First-principles data

Q: What does r2SCAN+rVV10 give for amorphous Zn41In28Sn24W7 oxide (remark: a learned potential made the glass; this method failed its lab check; its conductivities tend to be low)?
A: The thermal conductivity at 600 K from Allen-Feldman theory is 0.806 W/m·K.

Task: estimate the r2SCAN+rVV10 result for I-Cu$_2$WSe$_4$.
Answer: bulk elastic modulus 29 GPa

Q: What does r2SCAN+rVV10 with HSE06 band edges give for the point defect Al$_{Si}$ in Ge$_2$SiS$_4$ in P2$_1$/c?
A: The unpaired electron number in the q = +1 state is 0.00, the unpaired electron number in the q = 0 state is 1 and the unpaired electron number in the q = -1 state is 0.00.

Q: What does r2SCAN+U give for CaLa$_2$Cr$_2$Ti$_2$O$_{12}$ in C2?
A: The effective electron mass at 18° to the c direction is 0.55 m_e and the effective electron mass at 18° to the a* axis is 0.61 m_e.

Task: estimate the r2SCAN+rVV10 result for C$_{26}$H$_{28}$Cl$_2$CuN$_4$O$_8$ in P-1.
Answer: n(C 2p) per atom summed over filled states 2.6, occupied C 2p band centre relative to the VBM -5.61 eV, n(O 2p) per atom summed over filled states 4.7, occupied O 2p band centre relative to the VBM -4.04 eV, n(Cl 3p) per atom summed over filled states 5.7 and occupied Cl 3p band centre relative to the VBM -1.55 eV

Task: estimate the DFT (PBEsol) result for CaPdP in P63/mmc.
Answer: bulk elastic modulus 89 GPa

Task: estimate the r2SCAN+rVV10 result for Hf$_{0.51}$Al$_{0.49}$O$_{1.457}$N$_{0.199}$ glass (remark: a learned potential made the glass; this method failed its lab check; its conductivities tend to be low).
Answer: thermal conductivity at 600 K from Allen-Feldman theory 1.11 W/m·K

In the lab, TiAl (P4/mmm) shows a formation enthalpy of -72.7 kJ/mol.
Task: estimate the hybrid DFT (HSE06) result for gamma TiAl.
Answer: ΔH$_f$ -0.48 eV atom⁻¹